DFT results

Compound & Space group & System & Functional & Remark & Result & experiment \\
\hline
ordered Mo$_{0.25}$W$_{0.75}$Te$_{2}$ & Cm & - & HSE12s & - & calculated bandgap energy 0.00 eV & - \\
HfSnSe$_{2}$Te$_{2}$ & P-3m1 & - & rev-vdW-DF2 & - & stiffness matrix element C33 34.05 GPa; stiffness matrix element C44 10.26 GPa; isotropic Poisson ratio (VRH) 0.261 & - \\
SiO$_{2}$ & Cc & hole-type charge carriers & HSE06+SOC & - & Seebeck coefficient S at T = 900 K and doping concentration 1e+18 cm⁻³ 826 μV K⁻¹; Seebeck coefficient S at T = 900 K and doping concentration 1e+19 cm⁻³ 628 μV K⁻¹; Seebeck coefficient S at T = 900 K and doping concentration 1e+20 cm⁻³ 429 μV K⁻¹; Seebeck coefficient S at T = 900 K and doping concentration 1e+21 cm⁻³ 230 μV K⁻¹ & - \\
ordered Hf$_{0.8}$Ti$_{0.2}$Rh & P4/mmm & - & DFT-r2SCAN & - & Im ε$_{inter}$ at ħω = 0.5 eV 98; Im ε$_{inter}$ at ħω = 0.75 eV 32; Im ε$_{inter}$ at ħω = 1 eV 18; Im ε$_{inter}$ at ħω = 1.25 eV 11; Im ε$_{inter}$ at ħω = 1.5 eV 8.4; Im ε$_{inter}$ at ħω = 2 eV 7.6 & - \\
Si(PO$_{4}$)(OH) & C2/c & - & DFT-r2SCAN & has imaginary modes & phonon ω$_{min}$ (imaginary modes negative) -124 cm^-1; phonon cut-off frequency ν$_{max}$ 3657 cm^-1; highest LO phonon frequency at Γ 3657 cm^-1 & - \\
CrNiB$_{3}$ & Cmcm & - & DFT-r2SCAN & - & Cr 3d PDOS at E$_{F}$ (states/eV/Cr atom) 0.58; Ni 3d PDOS at E$_{F}$ (states/eV/Ni atom) 0.50; B 2p PDOS at E$_{F}$ (states/eV/B atom) 0.097 & - \\
C18H26Lu2N2O20 & P-1 & - & r2SCAN+rVV10 & - & stiffness coefficient c$_{45}$ -5.1 GPa; stiffness coefficient c$_{46}$ 3.0 GPa; stiffness coefficient c$_{56}$ -3.3 GPa & - \\
MnB2O4 & C2/c & at 600 K & r2SCAN+U & - & median phonon MFP for thermal transport 3.1 nm; median speed of heat-carrying phonons 3.7 km s⁻¹; median lifetime of heat-carrying phonons 1.1 ps & - \\
MgZr$_{3}$N & Pmmm & (100) plane strained biaxially by -3.6% & r2SCAN+SOC & - & density of electronic states g(E) within roughly 0.2 eV on either side of the Fermi level 0.484 states/eV per atom; ΔE vs. the undeformed cell 41.78 meV atom⁻¹; mean in-plane normal stress in the tension-positive convention -10.34 GPa & - \\
Hf$_{2}$MnFe & P4/mmm & - & r2SCAN+SOC & - & orbital moment of Mn for c-axis magnetisation -0.039 μ_B; orbital moment of Fe for c-axis magnetisation 0.071 μ_B; orbital moment of Mn for a-axis magnetisation -0.061 μ_B; orbital moment of Fe for a-axis magnetisation 0.069 μ_B & - \\
Ca$_{2}$SbAt & R-3m & - & r2SCAN+rVV10 & - & volume 35.4 Å³ per atom & - \\
Rb3K3BaHfNb6O21 & R3 & - & DFT-r2SCAN & - & K$_{0}$ 122 GPa & - \\
NiPdGe$_{2}$ & Pmn2$_{1}$ & - & DFT-r2SCAN & - & CIE L* 80; a* 0.00; b* coordinate in CIELAB colour space 4; C*$_{ab}$ 4 & - \\
(NH4)3(HSO4)(SO4) & C2 & - & r2SCAN+rVV10 & - & ρ 1.86 g/cc & (NH4)3(HSO4)(SO4) (C2/c): density = 1.831 g/cm³ \\
LaAgIn$_{5}$ & P4/mmm & (001) plane strained biaxially by -2.25% & MS-B86bl & doubtful & density of electronic states g(E) within roughly 0.2 eV on either side of the Fermi level 0.419 states/eV per atom & - \\
AsSBr & P2$_{1}$/c & 300 K & r2SCAN+rVV10 & - & median phonon MFP for thermal transport 9.7 nm; median speed of heat-carrying phonons 1.4 km s⁻¹; median lifetime of heat-carrying phonons 6.7 ps & - \\
Pd5In & R32 & on the lattice of Ag5In & DFT-r2SCAN & - & bulk resistivity at room temperature 15.7 μΩ·cm & - \\
B2 FeAl & - & - & HISS & - & density of electronic states g(E) within roughly 0.4 eV on either side of the Fermi level 0.251 states/eV per atom; spin polarisation in the vicinity of the Fermi level -40.16 %; largest atomic spin magnetic moment 2.834 μ_B & ordered moment = 0 μB (for Fe) \\
ErIBr2 & C2/m & - & r2SCAN+rVV10 & - & hole density-of-states effective mass 1.6 m_0; N$_{V}$ (300 K) 4.9e+19 cm⁻³; E(VB) − E(VB−1) 0.07 eV & - \\
Sn$_{3}$Ge$_{19}$Si$_{4}$ & R3 & - & r2SCAN+rVV10 & - & total magnetic moment per atom 0.00 μB/atom & - \\
α-TiNBr & Pmmn & - & r2SCAN+rVV10 & - & shear elastic modulus 35.3 GPa; Young's modulus 85.5 GPa; lateral contraction ratio ν 0.21; ρ 4.30 g/cc; K 31.8 GPa; universal anisotropy index (5G_V/G$_{R}$ + K$_{V}$/K$_{R}$ − 6) 6.0 & - \\
ZnAuF6 & P21/c & - & DFT-r2SCAN & - & rms vibrational amplitude of zinc along a single axis at T = 298 K 0.101 Å; rms vibrational amplitude of gold along a single axis at T = 298 K 0.088 Å; rms vibrational amplitude of fluorine along a single axis at T = 298 K 0.129 Å & - \\
Y$_{3}$NiAl$_{3}$Si$_{2}$ & P-62m & - & DFT-r2SCAN & metallic, and in good metals electrons carry most of the heat & bulk/shear modulus ratio 1.40; P-wave velocity V$_{P}$ 6.50 km s⁻¹; transverse sound velocity 3.93 km s⁻¹; mean sound speed 4.34 km s⁻¹; T$_{Debye}$ 486 K; glass limit of κ$_{lat}$ 1.1 W/(m·K) & - \\
Na$_{2}$HfSe$_{3}$ & C2/m & - & DFT-r2SCAN & - & shortest Hf–Se bond length 2.68 Å; shortest Na–Se bond length 2.86 Å & - \\
RaNi$_{3}$V$_{2}$O$_{8}$(OH)$_{2}$ & R-3m & - & r2SCAN+U & Some of its fitted couplings may be false, so none of these values can be relied on & Θ$_{CW}$ -5.3 K & - \\
MnCoB2 & Amm2 & - & DFT-r2SCAN & - & Im ε$_{inter}$ at ħω = 3 eV 12; Im ε$_{inter}$ at ħω = 5 eV 9.4 & - \\
Cs2Cu2US4 & C2/m & - & r2SCAN+rVV10 shifted to the HSE06 gap & - & 589 nm index of refraction with vibration direction nearly normal to (001) 2.31; RI at 589 nm (vibration direction 4° from a) 2.73; refractive index along the b axis at 589 nm 3.22 & - \\
Rb2ZnU3S8 & R3m, rhombohedral & - & r2SCAN+rVV10 & - & EFG V$_{zz}$ (Zn) 12.4 ×10²¹ V/m²; EFG asymmetry parameter η at the Zn site 0.00; unsigned quadrupole coupling constant (QCC) of Zn 36.6 MHz; highest nuclear quadrupole resonance frequency of zinc 11.0 MHz & - \\
Zr$_{3}$Al$_{3}$C$_{5}$(0001) [P6$_{3}$/mmc]/GeSe(100) [Pnma] contact & - & - & r2SCAN+rVV10 with HSE06 band edges & this method failed a lab check: a barrier's change between two metals on one substrate & electron injection barrier 0.0817 eV; hole injection barrier 1.25 eV & - \\
Mg$_{2}$InPN$_{4}$ & Pmn2$_{1}$ & - & DFT-r2SCAN & - & stiffness coefficient c$_{44}$ 78.2 GPa; stiffness coefficient c$_{55}$ 81.4 GPa; stiffness coefficient c$_{66}$ 74.3 GPa & - \\
Sc4RuIn & C2/c & - & DFT-r2SCAN & - & density of states at the Fermi level 0.97 per eV per atom & - \\
CsNaPdTe2 & Cmc21 & - & DD-r2SCANH with spin-orbit coupling & - & calculated bandgap energy 1.48 eV & - \\